Computed values

| compound | space group | system | theory | remark | result | measured |
|---|---|---|---|---|---|---|
| PdNiAu₆ | I4/mmm | - | vdW-DF3-opt1 | - | density of states within about 0.2 eV of the Fermi energy 0.484 states/eV per atom | - |
| TaCoNi₂ | Amm2 | - | TM | - | optical reflectance for 589 nm light 61.02 %; index of refraction n for 589 nm light 4.739; absorption index k at 589 nm 3.962; index of refraction n for 193 nm light 1.158; absorption index k at 193 nm 2.483 | - |
| Ag3AsSe3 | R3c | -1.5% biaxial strain in the (0001) plane | HSE06@PBE | - | computed VBM–CBM gap 1.27 eV | - |
| Si₂Te₃ | P3̄1m | - | Eliashberg theory (on r²SCAN's linear response, with PBEsol's spin-orbit correction) | - | Sommerfeld constant from r2SCAN with any spin-orbit coupling correction included 12.17 mJ/(mol K²); r2SCAN superconducting critical temperature from the anisotropic Eliashberg equations with any spin–orbit coupling (SOC) correction applied 4.3 K; r2SCAN electron-phonon coupling constant λ including any spin-orbit correction 0.77; r2SCAN-based isotropic Migdal–Eliashberg critical temperature corrected for spin-orbit interaction where applicable 3.9 K; clean-limit λ_L (r2SCAN, SOC-corrected where applicable) 117 nm; ξ_0 (clean limit, r2SCAN + any SOC correction) 60 nm | - |
| NaTaO₃ | R3̄c | - | HSE06 hybrid DFT | - | formation energy per atom -2.73 eV per atom | NaTaO3 (orthorhombic perovskite, Pnma): formation enthalpy = -1378 kJ/mol (powder, 298 K, oxide melt solution calorimetry with thermochemical cycle) |
| BeZnSi₂P₄ | I4̄ | C_P | HSE06 hybrid DFT | - | (-1/0) defect level above the top of the valence band 0.07 eV; (-1/0) defect level below the bottom of the conduction band 1.90 eV | - |
| CsCl-type TiRu | - | shear strain of +6.75% between the [110] and [001] directions | r2SCAN meta-GGA | - | density of states within about 0.2 eV of the Fermi energy 0.226 states/eV per atom; Fermi velocity averaged over the Fermi surface 7.395 10⁵ m/s; energy relative to the unstrained structure 19.00 meV/atom; shearing stress (τ) 6.315 GPa | - |
| VO₂ | Pbca | - | r²SCAN+U | - | mean Bader basin volume V_Bader of V 6.9 Å³; mean Bader basin volume V_Bader of O 11.9 Å³ | - |
| YAu₂Cd | Fm3̄m | - | r2SCAN meta-GGA | - | unscreened Drude plasma frequency ħω_p 6.59 eV; lowest bulk plasmon energy 11.19 eV; plasmonic FOM (−Re ε/Im ε) at 633 nm 2.0; solar absorptance at zero transmittance 24 %; fraction of daylight transmitted by a 10-nm-thick film 49 %; avg. Im ε_inter for λ from 800 to 2500 nm 34 | - |
| sodalite-type Ca₄Al₆O₁₂S | I4̄3m | - | r2SCAN meta-GGA | - | powder SHG coefficient 0.47 pm/V; max. d_SHG (all polarizations parallel) 0.65 pm/V; n 1.636; Miller's rule coefficient Δ 0.101 pm/V | - |
| Nb₀.₅Ti₀.₅O₂.₂₅ glass | - | - | r2SCAN meta-GGA | a learned potential made the glass | static dielectric constant ε_0 27.968 | - |
| C2/m As2Te3(001) on Ama2 Sr2GeSe4(010) | - | - | r²SCAN+rVV10 with HSE06 band edges | - | barrier height for holes going from As₂Te₃ to Sr₂GeSe₄ 0.993 eV; barrier height for electrons going from Sr₂GeSe₄ to As₂Te₃ -0.975 eV | - |